Calculated properties

| Compound | Symmetry | Case | Method | Remark | Result | lab value |
|---|---|---|---|---|---|---|
| La5Sr3Li3O12 | Pm | - | DFT (r2SCAN) | - | energy above the hull (EAH) 25 meV per atom; atomization energy per atom 5.92 eV per atom; crystal density 5.84 g/cm³ | - |
| Cu5PtCo | R3m | +2.4% biaxial strain parallel to (0001) | SevenNet-l3i5 (machine-learned potential) | - | energy difference ΔE with respect to the unstrained lattice 13.82 meV per atom; mean in-plane normal stress in the tension-positive convention 7.011 GPa | - |
| BiBaLiS3 | Pnma | - | hybrid DFT (HSE06) | - | calculated E_g 2.13 eV | - |
| D023 zirconium trialuminide | I4/mmm | - | DFT (r2SCAN) | - | single-crystal elastic constant C11 223 GPa; single-crystal elastic constant C12 69.6 GPa; single-crystal elastic constant C13 47.7 GPa; single-crystal elastic constant C33 219 GPa; single-crystal elastic constant C44 91.1 GPa; single-crystal elastic constant C66 110 GPa | C11 208.8 GPa (295 K), C12 70.5 GPa (295 K), C13 49.1 GPa (295 K), C33 208.3 GPa (295 K), C44 87.2 GPa (295 K), C66 102.2 GPa (295 K) |
| Bi6VO16P2 | C2 | - | r2SCAN+U | - | energy above the hull (EAH) 0.0 meV per atom; crystal density 7.95 g/cm³; E_form (SOC) -1.817 eV per atom | - |
| Cu3CsO4 | P4/mmm | - | r2SCAN+U+rVV10 | - | shear modulus of elasticity 26 GPa; Young's modulus (Y) 66 GPa | - |
| Zn3CuRh2 | P4/mmm | - | DFT (r2SCAN) | - | Rh 4d contribution to N(E_F) in states per eV per Rh atom 0.40; Cu 3d contribution to N(E_F) in states per eV per Cu atom 0.049; Zn 3d contribution to N(E_F) in states per eV per Zn atom 0.012 | - |
| DyMn2 | Fd-3m | - | DFT (r2SCAN) | - | highest spin magnetic moment μ_spin in any atom-centred sphere with 4f moments left out 3.86 μB; energy change from the most favourable altermagnetic order to the most favourable competing order -20 meV per magnetic atom | - |
| CoNiBa2N2 | Pmmm | - | DFT (r2SCAN) | - | crystal density 6.21 g/cm³ | - |
| K2UF6 | P-62m | - | r2SCAN+U and HSE06 | signs depend on the cell's orientation | e11 component of the piezoelectric stress tensor 0.26 C m⁻² | - |
| antimony(III) telluride | P-1 | - | rVV10 | - | V/N 37.4 Å³/atom | Sb2Te3 (R-3m): volume 31.24 Å³/atom (diffraction) |
| Ni4MgY(100) slab | F-43m | half a plane of Mg termination above 2 Ni | DFT (r2SCAN) | - | surface energy σ 1.82 J m-2 | - |
| glassy Zn0.46Sn0.23Ge0.17W0.14Ox | - | - | r2SCAN+rVV10 | a learned potential made the glass | harmonic heat capacity at 500 K 0.485 J/g·K; harmonic heat capacity at 600 K 0.502 J/g·K | - |
| ULi3N3 | Pm-3m | - | DFT (r2SCAN) | - | ω_max(Γ) without LO-TO splitting 542 1/cm; ratio of strongest-line to total infrared intensity (I_max/I_tot) 58 %; integrated molar absorption coefficient of the strongest IR line 8897 km/mol per formula unit; summed intensity of all IR-active modes per unit volume 184.82 km/mol per Å³; strongest IR peak wavenumber 542 1/cm | - |
| NiSc3N | Cmcm | - | DFT (r2SCAN) | - | μ_0M_s 0.075 T; spin polarization of the density of states at the Fermi level 31 % | - |
| PtNb | P4/mmm | - | DFT (r2SCAN) | - | V/N 16.2 Å³/atom | - |
| tetragonal Heusler SnFeRh2 | - | - | AM05 | - | magnetic moment 0.94 μB/atom | saturation moment per atom 0.925 μB (tetragonally distorted Heusler, 4.2 K) |
| LiUSiO5 | C2/c | - | hybrid DFT (HSE06) | - | calculated direct gap E_g^dir 3.99 eV | - |
| AgVTeO6 | P-31c | - | DFT (r2SCAN) | - | mean surface energy of the equilibrium morphology 0.51 J m-2; percentage of total facet area from the dominant form in the equilibrium morphology 48 %; flatness of the equilibrium crystal shape 1.85; elongation ratio of the Wulff shape 1; particle sphericity from the Wulff construction 0.88; nanoparticle formation energy (size 5 nm) -1.354 eV per atom | - |
| barium chromate(V) | Cc | - | hybrid DFT (HSE06) | - | maximum absolute local magnetic moment on Cr (atomic-sphere integration) 0.77 μB | - |
| PtRhSr(011) slab | Imma | half a plane of Pt termination above Sr | DFT (r2SCAN) | - | shift of the outer Pt atoms toward the vacuum, relative to the slab midplane -0.16 Å | - |
| Bi2Mg3S2Cl8 | C2/m | - | rev-vdW-DF2 | - | calculated E_g 1.83 eV | - |
| Pr2SbO5F | P21/c | - | DFT (r2SCAN) | - | single-crystal elastic constant C46 -1.5 GPa | - |
| huntite-type GAB | - | - | DFT (r2SCAN) | - | EFG tensor eigenvalue V_zz for Gd -9.78 ×10²¹ V/m²; EFG asymmetry parameter η at the Gd site 0.00; absolute value of eQV_zz/h at the gadolinium nucleus 300 MHz; highest nuclear quadrupole resonance frequency of gadolinium 150 MHz; EFG tensor eigenvalue V_zz for Al -0.32 ×10²¹ V/m²; EFG asymmetry parameter η at the Al site 0.93 | - |